HSE06+D3 run on InSb-I finished: rigidity modulus μ of the isotropic aggregate = 24.9 GPa, isotropic modulus of elasticity E = 64.1 GPa, ν_iso = 0.289, c11 = 71.8 GPa, c12 = 40.0 GPa, c13 = 40.0 GPa; vs experiment: shear modulus = 24.2 GPa (zincblende, isotropic polycrystal average), Young's modulus = 61.9 GPa (zincblende, isotropic polycrystal average), Poisson's ratio = 0.298 (isotropic average of measured elastic constants), C11 = 68.47 GPa (zincblende, 298 K), C12 = 36.7 GPa (ZnS type, single crystal, adiabatic)